Calculated properties

With r2SCAN with HSE06 band edges, we obtain for N on O's site in ZnTa2O6 [Pbcn] (site 8d at 0.24 0.21 0.07) a (0/+1) thermodynamic transition level above the valence band edge of 1.41 eV, a (0/+1) thermodynamic transition level below the conduction band edge of 3.24 eV, a (-1/0) thermodynamic transition level above the valence band edge of 1.58 eV and a (-1/0) thermodynamic transition level below the conduction band edge of 3.07 eV.

Calculations on a V_Ce center in ceria (CeO2) [Fm-3m, #225] with r2SCAN with HSE06 band edges yield a number of unpaired electrons in the -4 charge state of 0.00.

Calculations on Pd5 Sn1 [C2/m, #12] (-1.5% biaxial strain in the (010) plane) with HSE12s yield a D(E) averaged from about 0.2 eV below to about 0.2 eV above EF of 0.350 states/eV per atom, an E_strained − E_unstrained of 3.102 meV per atom and an average in-plane normal stress (+ tensile, − compressive) of -2.464 GPa.

Calculations on Au1 Se3 W1 [C2/m, #12] with r2SCAN+rVV10 yield a volume of 22.2 Å³ per atom.

Calculations on Ac1 Li1 O1 S1 [P4/nmm, #129] with r²SCAN yield an Ac–O nearest-neighbor distance of 2.45 Å and a Li–S nearest-neighbor distance of 2.48 Å.

Calculations on Co2 Cr6 Cu1 Se12 [C2/m, #12] with r²SCAN yield a net magnetic moment μ of 0.00 Bohr magnetons per atom.

With GGA-PBEsol, we obtain for Be1 S4 Te1 Zn4 [R3m, #160] (remark: without LO-TO splitting) a maximum zone-center phonon frequency (no LO-TO splitting) of 587 cm-1.

Calculations on Ni1 O6 Se2 [P21/c, #14] with r2SCAN+U yield a bulk modulus divided by modulus of rigidity of 1.46, a longitudinal speed of sound of 4.65 km s⁻¹, a vt of 2.79 km s⁻¹, an average sound velocity of 3.08 km s⁻¹, a T_Debye of 390 K and a theoretical minimum κL of 1.0 W/m-K.

With r2SCAN, for the best-conducting or the mean polarisation, we obtain for niobium diselenide [P63/mmc, #194] (remark: above a zero of ε1 at 0.94 eV that is too damped to count) a lowest plasmon energy (best-conducting or mean polarization) of 21.29 eV.

Calculations on GeTe [P63mc] with optB86b-vdW yield an interlayer sliding barrier (at the harder gap if there are two) of 24.06 meV/Å².

With GW (G₀W₀@r2SCAN), we obtain for As2 O6 S1 [P21212, #18] a calculated band gap of 7.04 eV.

With r2SCAN+rVV10, we obtain for Ba1 Br5 Hg1 Rb1 [C2/c, #15] a hull distance of 108 meV per atom, a cohesive energy Ec of 2.97 eV atom⁻¹, a calculated density of 4.21 g cm⁻³ and a SOC-corrected formation energy of -1.571 eV atom⁻¹.

With SCAN+rVV10, we obtain for Al2 Ge1 Mn1 [Cmcm, #63] a D(E) averaged from about 0.2 eV below to about 0.2 eV above EF of 0.216 states/eV per atom, a spin polarization ratio near the Fermi energy of 30.90 % and a maximum local spin moment of 1.039 Bohr magnetons.

Calculations on Ti2Ru3As2 [R3m] with r²SCAN yield a vibrational Helmholtz free energy at 50 K of 38 meV per atom, a vibrational Helmholtz free energy at 100 K of 36 meV per atom, a vibrational Helmholtz free energy at 200 K of 22 meV per atom, a vibrational Helmholtz free energy at 298 K of -2 meV per atom, a vibrational Helmholtz free energy at 600 K of -118 meV per atom and a vibrational Helmholtz free energy at 1000 K of -331 meV per atom.

Calculations on Nb1 Pt2 Se4 Te2 [Cm, #8] with rev-vdW-DF2 yield a volume of 23.2 Å³ per atom.

With GGA-PBEsol, we obtain for GaHCl [I4/mmm] a lowest zone-center optical phonon frequency (negative if imaginary) of 24.25 cm-1, a direction-averaged optical dielectric constant of 3.929, a n_avg (long-wavelength limit, mean over directions) of 1.982 and an optical birefringence (extraordinary minus ordinary) of -0.393.

With r2SCAN+U+rVV10, we obtain for Cu5 O23 Ru1 V6 Zn1 [P21, #4] a volume of 11.5 Å³ per atom.

Calculations on cubic SiC2N4(111) grown on cubic Mg2Sn(111) with r2SCAN+rVV10 yield a minimum interfacial distance of 1.97 Å.

With r²SCAN, we obtain for Al2 La1 Pd1 Rh1 [P4/nmm, #129] a CIELAB lightness L* of 80, a CIELAB a* of 0.00, a CIELAB b* (+ yellow, − blue) of 9 and a C* (CIELAB color) of 9.

Calculations on Br7 Fr3 Sn2 [I4/mmm, #139] with r2SCAN+rVV10 yield an average net Bader charge per Fr atom of 0.87 e, an average net Bader charge per Sn atom of 1.17 e and an average net Bader charge per Br atom of -0.71 e.

With r²SCAN, we obtain for Ir1 Na3 O4 [Cmmm, #65] an electron effective mass for density of states calculations of 11 m₀, a 300 K effective density of conduction-band states NC of 8.8e+20 cm⁻³, an E(next same-spin CB) − E(lowest CB) of 0.01 eV, a hole eff. mass of 2.9 m₀, a hole DOS effective mass of 2.5 m₀ and an effective DOS Nv (T = 300 K) of 1e+20 cm⁻³.

With GGA-PBEsol, we obtain for Rh1 Sb1 [P63/mmc, #194] a volume of 18.8 Å³ per atom. Experiment gives Rh1 Sb1 (Pnma) a volume of 18.26 Å³/atom (diffraction).

Calculations on Cr2 O6 Sn1 Zn1 [R3, #146] with r2SCAN+U and HSE06 (remark: signs depend on the cell's orientation) yield a piezoelectric constant e11 of 0.10 C m⁻², a piezoelectric constant e14 of -0.10 C m⁻², a piezoelectric constant e15 of -0.27 C m⁻², a piezoelectric constant e22 of -0.26 C m⁻², a piezoelectric constant e31 of -0.29 C m⁻² and a piezoelectric constant e33 of 0.62 C m⁻².

Calculations on C1 Co1 La2 Zn1 [P4/mmm, #123] with r²SCAN yield a main component Vzz of the EFG tensor at C of -2.97 ×10²¹ V/m² and an electric field gradient asymmetry η at the carbon nucleus of 0.01.

With r²SCAN, we obtain for Sc3P2Se [P-3m1] a worst-axis resistivity scaling figure of merit ρ0 × λ of 53.6 ×10⁻¹⁶ Ω m².

Calculations on the Cu(111)/La2SiO5(−101) interface with r2SCAN+rVV10 with HSE06 band edges yield an n-type barrier height of 2.88 eV.

Calculations on Bi2 Ca1 In2 [Cmcm, #63] with r2SCAN+rVV10 yield an unscreened free-carrier plasma energy ħω_p of 5.00 eV, a smallest principal Drude plasma energy ħω_p of 2.91 eV, a lowest plasmon frequency of 12.64 eV, a plasmonic quality factor −ε1/ε2 at 633 nm of 0.64, a solar absorptance of an opaque sample of 27 % and a T_lum (film thickness 10 nm) of 18 %.

With r²SCAN, we obtain for gallium nitride [P42/mnm, #136] an ε(0) of 9.6. Measurements on GaN (P63mc) find a static permittivity of 9 (300 K).

With r²SCAN, we obtain for Pd6PtAu [C2/m] a magnetization of 0.25 T and a P(EF) of -63 %.

Calculations on F1 O7 Ta3 [Cmmm, #65] with r²SCAN yield a calculated density of 8.44 g cm⁻³, an energy above the lowest-energy combination of other phases of -1 meV per atom and a cohesive energy Ec of 7.22 eV atom⁻¹.

With r2SCAN+rVV10, we obtain for MgBe4S5 [P21] (temperature: 300) a κL along the highest-κ direction at 300 K (r2SCAN, BTE) of 32.54 W/m-K, a lattice contribution to the thermal conductivity at 300 K (directional average, single isotope per element, r2SCAN + BTE) of 29.67 W/m-K, a 4ph scattering rate Γ_4ph normalised by the total rate for heat-carrying modes at 300 K (BTE with r2SCAN force constants) of 4.2 %, a MFP below which phonons contribute 50% of κ_lat at 300 K (r²SCAN, BTE) of 233.5 nm, a lattice thermal conductivity along the a axis at 300 K from the Boltzmann transport equation with r2SCAN of 27.69 W/m-K and a κL along b at 300 K (r2SCAN, phonon BTE) of 32.54 W/m-K.

With vdW-DF-cx, we obtain for a Sb_S center (site 3 of 3) in Ca6 S5 [C2/m, #12] (1 in 15) (remark: doubtful: it includes the strain energy of another functional's geometry) an energy of substitution of 3.17 eV.